{"compound": "alpha-cristobalite silica", "space_group": "No. 92", "method": "r2SCAN meta-GGA", "direction-averaged optical dielectric constant": 2.200, "n∞ (orientational average)": 1.483, "ne − no": -0.003, "measured": "electronic permittivity 2.202 (along c), refractive index 1.484 (low-cristobalite, at 589 nm, 298 K, synthetic, mean index, white light, immersion), size of the birefringence 0.003 (β-cristobalite (low), at 589 nm)"}